First-principles data

Compound	Space group	System	Theory	Volume [Å³ per atom]	measured
CoMoIrRh	Pmmm	-	r²SCAN	13.3	-
MnGa4	Im-3m	at 4 GPa	rSCAN	16.6	-
Cu2HgSiS4	Pmn2_1	-	r²SCAN	19.2	-
LaAlTeSe	P1	2 + 2 superlattice	PET-OMAD-S (machine-learned potential)	26.3	-
Mg2HgZnSeTe3	P1	-	HSE06	31.1	-
CsI2	C2/m	+1% biaxial strain in the (100) plane	LDA	48.1	-
ScTiNi	Pnma	-	r²SCAN	16.7	-
Na2Li2TiO4	C2/m	-	PBEsol	10.9	-
CaH2	Fm-3m	-	HSE06+D3	12.7	CaH2 (Pnma): volume 11.98 Å³/atom (diffraction)
Zr5Au3	P6_3/mcm	-	r²SCAN	20.8	-
AgScSnSe3	Pnma	-	r²SCAN+rVV10	24.6	-
Ba2Co2Ge2N	P-1	-	r²SCAN	21.5	-
Hf12CrSn5C6	P-62m	-	r²SCAN	17.3	-
Be2HgZnTe4	Pmm2	-	PBEsol	26.3	-
CsKPdC2	P3m1	-	sX-LDA	25.3	-
Na4H3Cl	R-3m	-	r²SCAN	16.2	-
Sc3Ag2Ga3	Cmcm	-	r²SCAN	19.0	-
InGaSe3	Cm	-	r²SCAN+rVV10	26.8	-
HfTa2N	Cmc21	-	PBEsol	15.1	-
Ba2SrRuSe6	I4/m	-	MACE-MPA-0 (machine-learned potential)	29.5	-
Ba2Au3ZnGe4	P-4m2	-	r²SCAN	22.5	-
HfZr2Fe3	P4/mmm	-	r²SCAN	15.9	-
In4GaP4Bi	R3m	-	r²SCAN	26.8	-
CaSi	P2_12_12_1	-	r²SCAN	23.6	CaSi (Cmcm): volume 24.22 Å³/atom (diffraction)
Mg2HfGeO6	R3	+2.4% uniaxial strain along [0001]	HSE06	10.6	-
AgAl	Cmcm	-	SG4	16.5	AgAl (R-3m): volume 17.18 Å³/atom (diffraction)
Nb5Ru6In	P2/m	-	r²SCAN	15.9	-
Bi7Ga16TaS32	I4	-	r²SCANh	24.6	-
Hf3Ni	I4/mmm	-	PET-OMat-S (machine-learned potential)	19.1	-
La4Rh3	I-43d	-	r²SCAN+rVV10	25.4	volume 25.70 Å³/atom (diffraction)
NaIn2GaBr4	P2/m	-	PBEsol	30.8	-
Ge4SnTe5	Immm	-	r²SCAN0+SOC	27.5	-